Values from experiment

H2C5S4 (P212121, Z = 4, 294 K, diffraction) | experimental | conventional cell volume 702.2 Å³, or 15.96 Å³ per atom
Mn2Mo3O8 (P63mc, 26 atoms per cell, 12 K, X-ray powder diffraction) | experimental | conventional cell volume 298.5 Å³, or 11.48 Å³ per atom
PrAs (NaCl type (B1), Fm-3m, Z = 4) | experimental | conventional cell volume 216 Å³, or 27.00 Å³ per atom
NaGdS2 (R-3m, hexagonal axes, Z = 3, 304 K, diffraction) | experimental | conventional cell volume 277.3 Å³, or 23.11 Å³ per atom
Hf2AlC (P63/mmc, 8 atoms per cell) | experimental | conventional cell volume 133.8 Å³, or 16.72 Å³ per atom